Formula, Symmetry, Case, Functional, Remark, Result, experiment
cubic ZrC, -, -, DFT-PBE, -, density of states within about 0.2 eV of the Fermi level 0.154 states/eV per atom; mean Fermi velocity 5.639 10⁵ m/s, -
tetragonal hafnium zirconium carbide (HfZrC2), P4/mmm, -, optB88-vdW, -, density of states within about 0.2 eV of the Fermi level 0.140 states/eV per atom, -
orthorhombic titanium iridium oxide (TiIrO4), Cmmm, "(100) surface, 6.4 Å film", DFT-PBE, -, density of states within about 0.2 eV of the Fermi level 0.508 states/eV per atom, -
rock-salt HfN, Fm-3m, -3.6% biaxial strain in the (110) plane, DFT-PBE, -, "density of states within about 0.2 eV of the Fermi level 0.277 states/eV per atom; mean Fermi velocity 11.27 10⁵ m/s; energy relative to the unstrained cell 52.58 meV/atom; mean in-plane stress, positive in tension -21.62 GPa", -
hexagonal Ni3Sn, -, -, DFT-r2SCAN, doubtful, density of states within about 0.2 eV of the Fermi level 0.578 states/eV per atom, -
α-WC, -, "+2.25% biaxial strain in the (10-10) plane, other dimensions held", DFT-r2SCAN, -, "density of states within about 0.2 eV of the Fermi level 0.121 states/eV per atom; Drude plasma energy (mean over directions) 2.879 eV; resistivity times mean free path, ρλ (mean over directions) 33.75 10⁻¹⁶ Ω m²; energy relative to the unstrained cell 32.52 meV/atom; mean in-plane stress, positive in tension 21.11 GPa", -
Ti3CN2, P-3m1, on the lattice of Hf3CN2, DFT-PBEsol, -, density of states within about 0.2 eV of the Fermi level 0.496 states/eV per atom, -
AuGa2, Fm-3m, -, DFT-PBE, -, "density of states within about 0.2 eV of the Fermi level 0.309 states/eV per atom; mean Fermi velocity 11.21 10⁵ m/s; Drude plasma energy (mean over directions) 7.657 eV; resistivity times mean free path, ρλ (mean over directions) 10.20 10⁻¹⁶ Ω m²", -
orthorhombic lutetium gallium antimonide (LuGaSb), Imma, -, revPBE+D3(BJ), -, density of states within about 0.2 eV of the Fermi level 0.431 states/eV per atom, -
hexagonal vanadium boride (VB2), P6/mmm, on the lattice of TaB2, DFT-PBEsol, -, density of states within about 0.2 eV of the Fermi level 0.591 states/eV per atom; mean Fermi velocity 3.780 10⁵ m/s, -
face-centered cubic Zr, -, "(001) surface, 8.9 Å film", DFT-PBEsol, -, density of states within about 0.2 eV of the Fermi level 1.798 states/eV per atom, -
Hf2VN3, I4/mmm, -, DFT-PBE, -, density of states within about 0.2 eV of the Fermi level 0.449 states/eV per atom; spin polarisation near the Fermi level 23.92 %; largest spin moment on one atom 1.191 μB, -
D022 TiAl3, -, -0.75% biaxial strain in the (001) plane, DFT-PBE, -, "density of states within about 0.2 eV of the Fermi level 0.411 states/eV per atom; mean Fermi velocity 4.818 10⁵ m/s; energy relative to the unstrained cell 1.338 meV/atom; mean in-plane stress, positive in tension -2.035 GPa", -
TiAg3, P4/mmm, -, DFT-r2SCAN, -, "density of states within about 0.2 eV of the Fermi level 0.755 states/eV per atom; mean Fermi velocity 4.069 10⁵ m/s; Drude plasma energy (mean over directions) 5.286 eV; Drude plasma energy (in the basal plane) 5.592 eV; Drude plasma energy (along c) 4.613 eV; resistivity times mean free path, ρλ (mean over directions) 9.378 10⁻¹⁶ Ω m²", -
tetragonal sodium zinc antimonide (NaZnSb), P4/nmm, +1% biaxial strain in the (001) plane, DFT (LDA), -, density of states within about 0.2 eV of the Fermi level 0.096 states/eV per atom, -
AlB2-type HfB2, P6/mmm, -2.4% uniaxial strain along [0001], DFT-PBE, -, "density of states within about 0.2 eV of the Fermi level 0.107 states/eV per atom; energy relative to the unstrained cell 7.794 meV/atom; uniaxial stress, positive in tension -10.20 GPa", -
cubic magnesium indium carbide (Mg3InC), Pm-3m, -, DFT-PBE, -, density of states within about 0.2 eV of the Fermi level 0.320 states/eV per atom, -
NaCl-type ScAs, -, at 2 GPa, DFT-PBE, -, "density of states within about 0.2 eV of the Fermi level 0.137 states/eV per atom; Drude plasma energy (mean over directions) 2.995 eV; resistivity times mean free path, ρλ (mean over directions) 39.86 10⁻¹⁶ Ω m²", -
trigonal intermetallic RuMo, P-3m1, -, DFT-PBEsol, -, "density of states within about 0.2 eV of the Fermi level 0.884 states/eV per atom; mean Fermi velocity 4.419 10⁵ m/s; Drude plasma energy (mean over directions) 6.630 eV; Drude plasma energy (in the basal plane) 7.266 eV; resistivity times mean free path, ρλ (mean over directions) 6.378 10⁻¹⁶ Ω m²; resistivity times mean free path, ρλ (in the basal plane) 5.311 10⁻¹⁶ Ω m²", -
tetragonal LaC2, -, +2% uniaxial strain along [110], RPBE, -, density of states within about 0.2 eV of the Fermi level 0.344 states/eV per atom; mean Fermi velocity 6.982 10⁵ m/s, -
CaF2-type CoSi2, -, -, DFT (LDA), -, density of states within about 0.2 eV of the Fermi level 0.342 states/eV per atom; mean Fermi velocity 7.483 10⁵ m/s, -
trigonal vanadium carbide (V2C), P-3m1, on the lattice of Ta2C, DFT-r2SCAN, -, "density of states within about 0.2 eV of the Fermi level 0.846 states/eV per atom; mean Fermi velocity 1.845 10⁵ m/s; Drude plasma energy (mean over directions) 2.199 eV; Drude plasma energy (in the basal plane) 2.292 eV; Drude plasma energy (along c) 2.001 eV; resistivity times mean free path, ρλ (mean over directions) 23.43 10⁻¹⁶ Ω m²", -
cubic intermetallic YAu2Sn, Fm-3m, -, LAK, -, density of states within about 0.2 eV of the Fermi level 0.352 states/eV per atom; mean Fermi velocity 10.08 10⁵ m/s, -
TiP-type ZrAs, -, +2% biaxial strain in the (0001) plane, DFT-PBEsol, -, "density of states within about 0.2 eV of the Fermi level 0.331 states/eV per atom; energy relative to the unstrained cell 8.811 meV/atom; mean in-plane stress, positive in tension 3.461 GPa", -
trigonal gold silver antimonide (AuAg2Sb), P-3m1, -, DFT-PBE, -, "density of states within about 0.2 eV of the Fermi level 0.320 states/eV per atom; mean Fermi velocity 10.13 10⁵ m/s; Drude plasma energy (mean over directions) 7.824 eV; Drude plasma energy (in the basal plane) 8.315 eV; Drude plasma energy (along c) 6.734 eV; resistivity times mean free path, ρλ (mean over directions) 10.31 10⁻¹⁶ Ω m²", -
Ti2AlC MAX phase, -, at 10 GPa, DFT (LDA), -, density of states within about 0.2 eV of the Fermi level 0.329 states/eV per atom, -
rock-salt TiC, Fm-3m, at 3 GPa, DFT (LDA), -, density of states within about 0.2 eV of the Fermi level 0.150 states/eV per atom, -
9R Li, R-3m, +3.38% shear strain between [11-20] and [0001], DFT-r2SCAN, -, "density of states within about 0.2 eV of the Fermi level 0.458 states/eV per atom; mean Fermi velocity 8.512 10⁵ m/s; Drude plasma energy (mean over directions) 6.780 eV; resistivity times mean free path, ρλ (mean over directions) 9.796 10⁻¹⁶ Ω m²; energy relative to the unstrained cell 0.412 meV/atom; shear stress 0.173 GPa", unstrained Li (Im-3m): plasma energy 6.4 eV (by fitting optical data)
Cu, -, at 8 GPa, DFT-r2SCAN, -, "density of states within about 0.2 eV of the Fermi level 0.278 states/eV per atom; mean Fermi velocity 11.55 10⁵ m/s; Drude plasma energy (mean over directions) 9.452 eV; resistivity times mean free path, ρλ (mean over directions) 6.386 10⁻¹⁶ Ω m²", Cu (Fm-3m) at ambient pressure: plasma energy 8.8 eV (Drude fit to optical data)
tetragonal intermetallic WTaCuAl5, P4/mmm, -, DFT-PBE, -, density of states within about 0.2 eV of the Fermi level 0.380 states/eV per atom, -
CuY, Pm-3m, -, AM05, -, "density of states within about 0.2 eV of the Fermi level 0.587 states/eV per atom; mean Fermi velocity 5.761 10⁵ m/s; Drude plasma energy (mean over directions) 5.174 eV; resistivity times mean free path, ρλ (mean over directions) 11.26 10⁻¹⁶ Ω m²", -
rock-salt ScS, Fm-3m, -, DFT-PBE, -, density of states within about 0.2 eV of the Fermi level 0.543 states/eV per atom; mean Fermi velocity 7.150 10⁵ m/s, -